DFT results

r2SCAN meta-GGA run on GaAl₆P₇ in R3 finished: cell parameter a = 10.23 Å, lattice parameter c = 9.473 Å
rev-vdW-DF2 run on Te4O9 in R-3, Cr substituting for Te (6-fold site), 1 in 8 finished: cell parameter a = 9.436 Å, lattice parameter c = 13.99 Å, ⟨d⟩ from the doped site to its 6 NNs = 1.866 Å, relative change in volume per atom = -2.027 %
r2SCAN+D3(BJ) run on C₄H₈N₁₀O₈ in P1̄, at 1.5 GPa finished: cell parameter a = 5.683 Å, lattice parameter b = 7.119 Å, lattice parameter c = 7.834 Å, crystal density = 2.025 g/cm3, mean nearest-neighbor separation = 1.196 Å, shortest center-to-vertex distance in the O coordination polyhedron = 1.222 Å; vs experiment: C4H8N10O8 (P-1): a = 5.769, b = 7.321, c = 8.406 Å (single crystal, 296 K, single-crystal X-ray diffraction, on the paper's own axes)
r2SCAN meta-GGA run on ordered HfGa₀.₅Al₁.₅ in R3̄m finished: cell parameter a = 5.251 Å, lattice parameter c = 12.72 Å
r2SCAN meta-GGA run on Y₂Fe₃Al in R3̄m finished: cell parameter a = 5.299 Å, lattice parameter c = 12.94 Å, crystal density = 5.895 g/cm3, mean nearest-neighbor separation = 2.794 Å
HSE06 hybrid DFT run on Pb₅MgSe₃Te₃ in P3m1 finished: cell parameter a = 4.395 Å, lattice parameter c = 21.73 Å, crystal density = 7.673 g/cm3, mean nearest-neighbor separation = 3.083 Å, shortest center-to-vertex distance in the Pb coordination polyhedron = 3.079 Å, maximum distance from Pb to its first-shell neighbors = 3.220 Å
r2SCAN+rVV10 run on hexagonal Ni₂P finished: cell parameter a = 5.796 Å, lattice parameter c = 3.340 Å; vs experiment: a = 5.85, c = 3.37 Å (Fe2P type)
r2SCAN meta-GGA run on Th5Pb4 in P63/mcm, Sb substituting for Pb (9-fold site), 1 in 16 finished: cell parameter a = 9.814 Å, lattice parameter c = 6.643 Å, ⟨d⟩ from the doped site to its 9 NNs = 3.411 Å, relative change in volume per atom = -0.417 %
DFT (PBEsol) run on RbYTl₂Cl₆ in R3 finished: cell parameter a = 7.727 Å, lattice parameter c = 19.63 Å
HSEsol run on hexagonal VSi₂ finished: cell parameter a = 4.488 Å, lattice parameter c = 6.280 Å; vs experiment: a = 4.572, c = 6.373 Å (C40)
r2SCAN meta-GGA run on base-centered orthorhombic (BCO) NiTi, -1.5% biaxial strain in the (001) plane finished: cell parameter a = 2.854 Å, lattice parameter b = 9.233 Å, lattice parameter c = 4.046 Å, crystal density = 6.639 g/cm3, mean nearest-neighbor separation = 2.511 Å, shortest center-to-vertex distance in the Ni coordination polyhedron = 2.511 Å; vs experiment: unstrained NiTi (phase not stated): density = 6450 kg/m³
optB88-vdW run on Tl6SeI4 in P4/mnc finished: cell parameter a = 9.266 Å, lattice parameter c = 9.776 Å; vs experiment: a = 9.18, c = 9.68 Å
r2SCAN meta-GGA run on BaAu₂Ga₂ in I4/mmm finished: cell parameter a = 4.572 Å, lattice parameter c = 11.10 Å
HSE06 hybrid DFT run on otavite (CdCO₃) finished: cell parameter a = 4.940 Å, lattice parameter c = 16.501 Å; vs experiment: a = 4.92, c = 16.295 Å (powder XRD)
r2SCAN meta-GGA run on LaAg₆Al₂ in P4/mmm, Ge_Al defect, 1 in 8 finished: cell parameter a = 4.506 Å, lattice parameter c = 8.713 Å, ⟨d⟩ from the doped site to its 5 NNs = 2.634 Å, relative change in volume per atom = -0.373 %
r2SCAN meta-GGA run on SrMoPO₂ in P4/mmm finished: cell parameter a = 4.033 Å, lattice parameter c = 4.815 Å, crystal density = 5.226 g/cm3, mean nearest-neighbor separation = 2.262 Å, shortest center-to-vertex distance in the Sr coordination polyhedron = 2.852 Å, maximum distance from Sr to its first-shell neighbors = 3.141 Å